Co2ZrGe4O12 (P4/nbm) | r2SCAN+U | electron density of states mass 0.47 m_e | effective density of conduction states at 300 K 8.1e+18 per cm³ | distance to the next conduction band of its spin 0.29 eV | hole mass 2.9 m_e | hole density of states mass 2.7 m_e | effective density of valence states at 300 K 1.1e+20 per cm³
SrCa6O(PO4)4 (R-3m), electrons as charge carriers | HSE06 + spin-orbit coupling | Seebeck coefficient at 600 K (doping 1e+18 per cm³) -511 μV/K | Seebeck coefficient at 600 K (doping 1e+19 per cm³) -315 μV/K | Seebeck coefficient at 600 K (doping 1e+20 per cm³) -137 μV/K
Rb3LaPm2S6 (C2/m) | r2SCAN+rVV10 | volume 29.2 Å³/atom
Bi2Sb2STe5 (P2/m), biaxially strained by +1.5% in the (001) plane | HSE06+D3 | theoretical smallest direct gap 0.373 eV | energy relative to the unstrained cell 3.269 meV/atom | mean in-plane stress, positive in tension 1.102 GPa
CaAg2 (Imma), biaxially strained by -2% in the (001) plane | r2SCAN | longest distance from Ca to its first shell of neighbours 4.061 Å | strain normal to the (001) plane 2.290 %
NbWRhAl (P4mm) | HSE06 | density of states within about 0.2 eV of the Fermi level 0.597 states/eV per atom | mean Fermi velocity 3.803 10⁵ m/s
cubic Laves phase NbCo2, ε_[111] = -2.4%, uniaxial | LDA | density of states within about 0.2 eV of the Fermi level 1.569 states/eV per atom
CdHfN2 (R-3m) | r2SCAN | volume 12.7 Å³/atom
K2LiAsBr6 (R-3) | r2SCAN+rVV10 | field gradient Vzz (K) 0.91 ×10²¹ V/m² | field gradient's asymmetry (K) 0.00 | quadrupole coupling size (K) 1.33 MHz | highest NQR line (K) 0.664 MHz | field gradient Vzz (Li) 0.009 ×10²¹ V/m² | field gradient's asymmetry (Li) 0.00
beta-SiB3 | HSE06 | theoretical band gap 2.15 eV; vs measured: band gap 2.0 eV (diffuse reflectance)
LaPd2Ge2 (I4/mmm) | r2SCAN | bulk modulus 114 GPa
TiTaRe2Mo2 (Pm), 2 + 2 superlattice | r2SCAN | density of states within about 0.4 eV of the Fermi level 1.001 states/eV per atom
B2 ScZn (Pm-3m) | LDA+SOC | energy of formation -0.40 eV/atom; vs measured: formation enthalpy -83 kJ/mol (298 K, high-temperature direct synthesis calorimetry)
MgSnO2(OH)2 (Pm) | r2SCAN+rVV10 | net moment 0.00 μB/atom
LaBiO4 (C2/c), Bi on La's site | DD-RSH-CAM (remark: further charges may be stable) | transition level above valence band (+2/+1) 1.36 eV | transition level below conduction band (+2/+1) 2.08 eV | transition level above valence band (+1/0) 1.51 eV | transition level below conduction band (+1/0) 1.92 eV
ordered GeTe0.8S0.2 (Imm2), p-type carriers | HSE06 + spin-orbit coupling | highest power factor over relaxation time (300 K) 15 ×10¹⁰ W/(m K² s) | highest power factor over relaxation time (600 K) 45 ×10¹⁰ W/(m K² s) | highest power factor over relaxation time (900 K) 82 ×10¹⁰ W/(m K² s)
Ba2Cu2SeSF2 (P4mm) | r2SCAN | bulk over shear modulus 2.28 | longitudinal sound speed 4.16 km/s | transverse sound speed 2.19 km/s | mean sound speed 2.45 km/s | Debye temperature 270 K | minimum lattice thermal conductivity 0.65 W/(m K)
(NH4)2Cu3(PO3F)4 (P21/c) | r2SCAN+rVV10 | effective density of valence states at 300 K 1.1e+21 per cm³ | distance to the next valence band of its spin 0.00 eV
Ga2B3N5 (Cm), Sn-for-Ga substitution (site 1 of 2), 1 of 6 replaced | r2SCAN | lattice constant a 9.210 Å | lattice constant b 2.805 Å | lattice constant c 7.104 Å | mean distance from the doped site to its 4 nearest neighbours 2.050 Å | change in volume per atom 3.118 %
Dy3GaS6 (110) surface (Cmc21), top layer S, then Dy, from the bulk band edges | r2SCAN (remark: 4f levels left out) | surface ionization energy 5.96 eV
NiAuAl2 (P4/mmm) | r2SCAN | mean Bader charge (Ni) -1.89 e | mean Bader charge (Au) -1.64 e | mean Bader charge (Al) 1.77 e
Cu2MgSiTe4 (I-42m) | DD-r2SCANH with spin-orbit coupling | excess of the least direct gap over the band gap by DD-r2SCANH 0.10 eV
chalcopyrite CdSiAs2 | HSE06+D3 | theoretical least direct gap 1.69 eV | theoretical band gap with spin-orbit coupling 1.64 eV | density 5.24 g/cm³ | energy above competing phases -45 meV/atom; vs measured: band gap 1.6 eV, band gap 1.55 eV, density 5.117 g/cm³ (chalcopyrite, X-ray)
Li3P11 (Cm) | HSE06 | theoretical least direct gap 2.19 eV